Calculations on KNaZn2P2 (P4mm) with DFT (LDA) yield a volume of 19.7 Å³/atom.

With r2SCAN+U, we obtain for MnTi3(PO4)6 (R3, rhombohedral) an elastic constant (C11) of 111 GPa, an elastic constant (C13) of 34.3 GPa and an elastic constant (C33) of 71.5 GPa.

With hybrid DFT (HSE06), we obtain for a carbon atom occupying an oxygen lattice site in Au3ScO6 (P-1, triclinic) (2i position, fractional coordinates 0.18, 0.14, 0.65) (remark: further charges may be stable) a transition level above valence band (0/-1) of 1.52 eV, a transition level below conduction band (0/-1) of 1.02 eV, a transition level above valence band (-1/-2) of 2.10 eV and a transition level below conduction band (-1/-2) of 0.43 eV.

With r2SCAN+rVV10, we obtain for SrPd2(100) [Fd-3m]/InGa3N4(010) [Cm] [wurtzite (11-20)] a shortest distance across of 2.11 Å and an interface dipole of -0.84 eV.

Calculations on AcH2I3 (C2/m) with r2SCAN+rVV10 yield an energy above hull of 117 meV/atom, a cohesive energy of 3.26 eV/atom, a density of 4.42 g/cm³ and a formation energy with spin-orbit coupling of -1.103 eV/atom.

Calculations on LaTlS2 (R-3m, rhombohedral) (at the lattice parameters of LaTlSe2) with DFT (r2SCAN) yield a hole mass (harmonic mean over directions) of 0.525 m_e, a shear modulus (Hill average) of 17.39 GPa, a Young's modulus (Hill average) of 43.07 GPa, an elastic constant C11 of 62.92 GPa and an elastic constant C12 of 16.70 GPa.

Calculations on Be on Zn's site in ZnBe3Te4 (P-43m) (in the growth that favours it most) with r2SCAN with HSE06 band edges (remark: Its formation energy is below zero at every Fermi level, so either the crystal takes up this defect in bulk, or a competing phase that would limit it isn't listed) yield a formation energy with Fermi level at valence band top (charge 0) of -0.12 eV.

With r2SCAN+rVV10, we obtain for Y4SbAsSe2 (P2/m, monoclinic) an elastic constant (C44) of 67.1 GPa, an elastic constant (C55) of 65.8 GPa, an elastic constant (C66) of 51.2 GPa, an elastic constant (C15) of -24.1 GPa, an elastic constant (C25) of 22.9 GPa and an elastic constant (C35) of 0.8 GPa.

With r2SCAN+rVV10 shifted to the HSE06 gap, we obtain for C30H38N6O2 (P-1) a refractive index at long wavelengths of 2.12, an electronic permittivity of 4.50, a birefringence at long wavelengths of 1.250, a birefringence at 589 nm of 1.665, an onset of direct absorption at 1 per μm of 1.72 eV and a theoretical onset above band gap of 0.06 eV.

With DFT (r2SCAN), we obtain for tetragonal SrHfO3 (I4/mcm) (+1.5% biaxial strain in the (110) plane, other dimensions held) a static permittivity of 41.7. In the lab, unstrained SrHfO3 (orthorhombic perovskite, Pnma) shows a static permittivity of 26.2 (300 K, parallel-plate capacitance).

With HSE06 + spin-orbit coupling, we obtain for n-type carriers in K3AuGe4 (Pmmn, orthorhombic) a highest power factor over relaxation time (300 K) of 9.8 ×10¹⁰ W/(m K² s), a highest power factor over relaxation time (600 K) of 25 ×10¹⁰ W/(m K² s) and a highest power factor over relaxation time (900 K) of 39 ×10¹⁰ W/(m K² s).

Calculations on Sr2AuZn4Al3 (P-4m2, tetragonal) with DFT (r2SCAN) yield a states at the Fermi level per eV per atom of its element (Sr 4d) of 0.83, a states at the Fermi level per eV per atom of its element (Au 5d) of 0.10, a states at the Fermi level per eV per atom of its element (Zn 3d) of 0.013 and a states at the Fermi level per eV per atom of its element (Al 3p) of 0.61.